Simulation summary

| Crystal | Space group | System | lab value | Method | Remark | Result |
|---|---|---|---|---|---|---|
| Ag4Cu2Ba3Ge6 | I4/mmm | - | - | r2SCAN meta-GGA | - | density ρ 7.10 g cm⁻³; cohesive energy 3.59 eV atom⁻¹; density of states at the Fermi energy 0.365 per eV per atom |
| AlGaInAs3 | Imm2 | - | - | PET-OMAD-S (machine-learned potential) | - | elastic Debye temperature θ_D 283.6 K |
| HfGeO4 | I41/amd | - | HfGeO4 (I41/a): volume = 10.34 Å³/atom (diffraction) | GGA-PBE | - | atomic volume 11.9 Å3/atom |
| hcp Hf | P63/mmc | - | resistivity = 32 μΩ cm (hexagonal, single crystal, in the basal plane, 273 K), resistivity = 32.7 μΩ cm (hexagonal, single crystal, along c, 273 K), electron–phonon coupling constant = 0.34 (empirical, from tunnelling, Tc and specific heat) | GGA-PBEsol | - | frequency of the lowest Γ-point optical mode (negative values denote imaginary frequencies) 77.98 cm⁻¹; phonon-limited in-plane resistivity ρ_ab at room temperature 30.66 uOhm cm; ρ_c (phonon-limited, 300 K) 27.98 uOhm cm; λ_ep 0.412; electronic mean free path ℓ at room temperature 5.074 nm |
| PbNi6Y12 | Im-3 | - | - | r2SCAN meta-GGA | - | enthalpy of formation -0.37 eV atom⁻¹ |
| Ni3FeNdB | Cmmm | - | - | r2SCAN meta-GGA | - | density ρ 8.24 g cm⁻³; energy relative to competing phases 86 meV per atom; density of states at the Fermi energy 0.70 per eV per atom |
| Na | C2/m | - | Na (Im-3m): volume = 39.49 Å³/atom (293 K, diffraction) | PET-OMAD-S (machine-learned potential) | doubtful | atomic volume 36.4 Å3/atom |
| AlMoNb2 | P42/mmc | - | - | isotropic Eliashberg theory in PBEsol | - | superconducting T_c within the isotropic approximation to Eliashberg theory 18.9 K |
| ThCu2K2S4 | C2/m | temperature: 300 | - | Boltzmann equation in PET-MAD, on a structure that the potential relaxed and DFT didn't | - | average phonon thermal conductivity at room temperature from Boltzmann transport with an ML potential 1.53 W/(m·K); MLIP-BTE lattice thermal conductivity κ_L in the best-conducting direction at room temperature 2.24 W/(m·K); min. principal κ_L (300 K, BTE, MLIP) 0.89 W/(m·K); lattice thermal conductivity anisotropy ratio κ_max/κ_min at room temperature (BTE, machine-learned potential) 2.51; MLIP-BTE average κ_lat at room temperature with no isotope scattering 1.53 W/(m·K); phonon ⟨Γ/ω⟩ at room temperature (MLIP, BTE) 6.0 % |
| goethite (FeO(OH)) | Pnma | transition: Néel | FeO(OH) (β, I4/m): Curie-Weiss temperature = -640 K | r2SCAN+U fit to orders | - | Curie–Weiss temperature Θ_CW from exchange parameters fitted to magnetic orderings -751 K; magnon bandwidth W from a fit to the energies of magnetic configurations 67 meV; magnon velocity from energy mapping 22.6 km s⁻¹ |
| GeSiC2 | R3m | +2.4% equibiaxial strain in (0001) | - | GGA-PBEsol | - | incompressibility 151 GPa |
| CuCoNb4 | P4/mcc | - | - | anisotropic Eliashberg theory in r2SCAN | - | T_c (anisotropic Eliashberg, r2SCAN) 9.3 K |
| cubic perovskite PbCsCl3 | - | - | shear modulus = 5.67 GPa (cubic perovskite, 323 K, Hill average of single-crystal constants, pulse ultrasonic elastic constants), C44 = 5.04 GPa (by ultrasound) | r2SCAN meta-GGA | - | isotropic shear modulus μ (Hill approximation) 10.49 GPa; VRH-averaged elastic modulus E 27.60 GPa; elastic stiffness constant C11 57.95 GPa; elastic stiffness constant C12 8.44 GPa; elastic stiffness constant C44 5.39 GPa |
| Ag3Sb | I4/mmm | - | Ag3Sb (Pmm2): formation enthalpy = -0.5199 kJ/mol (powder, EMF) | r2SCAN meta-GGA | - | enthalpy of formation 0.06 eV atom⁻¹ |
| anion-first Al4AsSb3/GaIn3Sb4 interface with GaIn3Sb4 under +0.6% strain | - | - | - | GGA-PBEsol | - | magnitude of the barrier strain 6.93 % |
| RuMnNaBr6 | P312 | - | - | r2SCAN+U+rVV10 | - | enthalpy of formation -0.88 eV atom⁻¹ |
| K2SeBr6 | Fm-3m | -0.5% uniaxial strain along [110] | - | rSCAN | doubtful | conduction-band effective mass 0.35 m₀ |
| Sn4Ag6CdLi5 | Fmm2 | - | - | PET-MAD-S 1.6 (machine-learned potential) | - | enthalpy of formation -0.19 eV atom⁻¹ |
| PbInIr3S2 | R-3m | - | - | GGA-PBE | - | enthalpy of formation -0.21 eV atom⁻¹ |
| Ca2(CN2)F2 | P-3m1 | - | - | r2SCAN meta-GGA | - | incompressibility 81 GPa |
| CoPt2Cu | Pmmm | - | - | EAM (force field) | - | isotropic shear modulus μ (Hill approximation) 59.70 GPa; VRH-averaged elastic modulus E 163.9 GPa; isotropic Poisson ratio (VRH) 0.373 |
| BeCuLi | Imma | - | - | GGA-PBE | - | density ρ 3.76 g cm⁻³; energy relative to competing phases 60 meV per atom; cohesive energy 2.98 eV atom⁻¹; density of states at the Fermi energy 0.29 per eV per atom |
| RbMoO3 | Pm-3m | - | - | r2SCAN meta-GGA | - | enthalpy of formation -2.12 eV atom⁻¹ |
| zinc-blende GaAs | F-43m | - | volume = 22.59 Å³/atom (diffraction) | bond-order (force field) | - | atomic volume 22.7 Å3/atom |
| TiTaN3 | R3c | - | - | r2SCAN meta-GGA | - | density ρ 8.17 g cm⁻³; cohesive energy 6.74 eV atom⁻¹ |
| NaZnScSe3 | R3m | - | - | r2SCAN meta-GGA | - | density ρ 4.45 g cm⁻³; energy relative to competing phases 26 meV per atom; cohesive energy 3.85 eV atom⁻¹ |
| WScO4 | Cmmm | - | - | r2SCAN+U | - | magnetic moment per atom 0.00 μB per atom |
| Bi2YLi | P4/nmm | - | - | r2SCAN meta-GGA | - | atomic volume 26.4 Å3/atom |
| NaNbSe2 | P63/mmc | - | - | HSE06 hybrid DFT | - | theoretical smallest direct gap 1.47 eV |
| Be4W5Sc2C9 | R-3m | - | - | r2SCAN meta-GGA | - | density ρ 9.98 g cm⁻³; energy relative to competing phases 132 meV per atom; cohesive energy 6.77 eV atom⁻¹; density of states at the Fermi energy 0.18 per eV per atom |
| Fe3Co2Ni | Cmmm | -1.5% uniaxial strain along [100] | - | PET-OMat-S (machine-learned potential) | - | atomic volume 11.4 Å3/atom |
| CuCl9 | R-3 | - | - | GGA-PBE | - | density ρ 1.77 g cm⁻³; cohesive energy 1.77 eV atom⁻¹ |